Simulation summary

As measured, SnSr2S3F2 (Pnma) has a volume of 20.79 Å³/atom (diffraction). With optB86b-vdW, we obtain for SnSr₂S₃F₂ (Pnma) a volume of 20.8 Å³ per atom.
Calculations on holes in the valence band of ZnNa₂Ge₂S₆ (Cc) with HSE06 with spin–orbit coupling yield a Seebeck coefficient at 900 K (doping 1e+18 per cm³) of 733 μV/K, a Seebeck coefficient at 900 K (doping 1e+19 per cm³) of 535 μV/K, a Seebeck coefficient at 900 K (doping 1e+20 per cm³) of 338 μV/K and a Seebeck coefficient at 900 K (doping 1e+21 per cm³) of 156 μV/K.
Calculations on V₃AlO₆ (C2) with r2SCAN+U yield a formation energy of -2.66 eV per atom.
With r2SCAN+rVV10, we obtain for Sb-121 Moessbauer spectrometry of TiSbS₃ (Pnma) an isomer shift against InSb (Sb) of -5.37 mm/s, a quadrupole coupling (Sb) of 9.82 mm/s, a field gradient Vzz (Sb) of -22.4 ×10²¹ V/m² and a field gradient's asymmetry (Sb) of 0.25.
Calculations on Au₂TlRbSe₂ (Amm2) with r2SCAN+rVV10 yield an electron mass (along c) of 0.24 m_e, an electron mass (along b) of 1.5 m_e and an electron mass (along a) of 1.5 m_e.
With r2SCAN with spin–orbit coupling, we obtain for negative charge carriers (e⁻) in SrO₂ (I4/mmm) a Seebeck coefficient at 600 K (doping 1e+18 per cm³) of -571 μV/K, a Seebeck coefficient at 600 K (doping 1e+19 per cm³) of -376 μV/K, a Seebeck coefficient at 600 K (doping 1e+20 per cm³) of -209 μV/K and a Seebeck coefficient at 600 K (doping 1e+21 per cm³) of -162 μV/K.
Calculations on holes in the valence band of Y₂Se₃ (Fddd) with HSE06 with spin–orbit coupling yield a Seebeck coefficient at 900 K (doping 1e+18 per cm³) of 633 μV/K, a Seebeck coefficient at 900 K (doping 1e+19 per cm³) of 435 μV/K, a Seebeck coefficient at 900 K (doping 1e+20 per cm³) of 242 μV/K and a Seebeck coefficient at 900 K (doping 1e+21 per cm³) of 85 μV/K.
Calculations on negative charge carriers (e⁻) in CdCu₂GeTe₂Se₂ (C2) with HSE06 with spin–orbit coupling yield a highest power factor over relaxation time (300 K) of 4.0 ×10¹⁰ W/(m K² s), a highest power factor over relaxation time (600 K) of 12 ×10¹⁰ W/(m K² s) and a highest power factor over relaxation time (900 K) of 22 ×10¹⁰ W/(m K² s).
With r2SCAN+DMFT at 600 K with no U on the anions, paramagnetic, at long wavelengths, we obtain for NiNb2O4(SO3)2 (P-1) a long-wave refractive index by DMFT of 2.07.
Calculations on In₃Pt₂Ca (Pn-3m) with r²SCAN yield a bulk modulus of 84 GPa.
Calculations on Rh₂CoCr (I4/mmm) with r²SCAN yield an interband ε2 (0.5 eV) of 53, an interband ε2 (0.75 eV) of 46, an interband ε2 (1 eV) of 40, an interband ε2 (1.25 eV) of 45, an interband ε2 (1.5 eV) of 51 and an interband ε2 (2 eV) of 31.
Calculations on RhZr₃Hf₂ (R-3m) with r²SCAN yield a density of states within about 0.2 eV of the Fermi level of 1.130 states/eV per atom, a Drude plasma energy (mean over directions) of 3.385 eV, a Drude plasma energy (in the basal plane) of 2.999 eV, a Drude plasma energy (along c) of 4.048 eV, a resistivity times mean free path, ρλ (mean over directions) of 14.55 10⁻¹⁶ Ω m² and a resistivity times mean free path, ρλ (in the basal plane) of 17.82 10⁻¹⁶ Ω m².